PET-OMat-S (machine-learned potential) run on MgY2Ag (P4mm) finished: volume = 25.7 Å³ per atom
MACE-MPA-0 (machine-learned potential) run on Sr2Ca2NiCo3 (Pm), periodic 2/2 multilayer finished: volume = 24.6 Å³ per atom
HSE06+D3 run on Dy2GeI2 (R-3m) finished: volume = 30.5 Å³ per atom
HSE12 run on Ru2NiAl3 (P4/mmm) finished: volume = 12.7 Å³ per atom
DFT-r2SCAN run on Mg2V4O9 (C2/c) finished: volume = 9.9 Å³ per atom
MS-B86bl run on ZrAgGa (Amm2) finished: volume = 18.2 Å³ per atom
MS1 run on Ni3Sb (P63/mmc), pressurized to 15 GPa finished: volume = 11.6 Å³ per atom [expt.: Ni3Sb (Pmmn) at ambient pressure: volume 13.02 Å³/atom (diffraction)]
DFT-r2SCAN run on Mg5Au2Ge (Pbam) finished: volume = 19.3 Å³ per atom
r2SCAN+rVV10 run on LaAuS (Cmce) finished: volume = 23.1 Å³ per atom
DFT-r2SCAN run on Sc3AlO6 (R3) finished: volume = 10.9 Å³ per atom
r2SCAN+rVV10 run on Sc2NiIn2Sn4 (Cmmm) finished: volume = 21.9 Å³ per atom
DFT-HSE06 run on MnGeO3 ilmenite finished: volume = 10.4 Å³ per atom [expt.: MnGeO3 (Pbca): volume 12.07 Å³/atom (diffraction)]
vdW-DF-cx run on La2TiZnAs2O2 (P-4m2) finished: volume = 18.9 Å³ per atom
r2SCAN+SOC run on LaIr2SnSb (P4/nmm) finished: volume = 21.7 Å³ per atom
DFT-HSE06 run on Pt4AlGa3Ge4 (P-43m) finished: volume = 17.6 Å³ per atom
DFT-r2SCAN run on half-Heusler MnCoSb (F-43m) finished: volume = 16.6 Å³ per atom